Compound & Symmetry & Method & Remark & Result & measured \\
\hline
CrZnP$_2$O$_7$ & P$\bar{1}$, no. 2 & r2SCAN+U & - & electron effective mass along b 1.1 m₀ & - \\
non-crystalline (Ta$_2$O$_5$)$_{0.6}$(MgO)$_{0.4}$ & - & DFT (r2SCAN) & a learned potential made the glass & low-frequency dielectric constant 16.9 & - \\
Y3InO6 & R-3 & r2SCAN0 & - & theoretical band gap E$_g$ 6.39 eV & Y1.5In0.5O3 (alloy, Ia-3): band gap 4.7 eV (film, UV-vis transmission) \\
Sc$_5$O$_6$ & C2/m, no. 12 & DFT (r2SCAN) & - & N_3d(E$_F$) of Sc in states/(eV·Sc atom) 0.70; N_2p(E$_F$) of O in states/(eV·O atom) 0.058 & - \\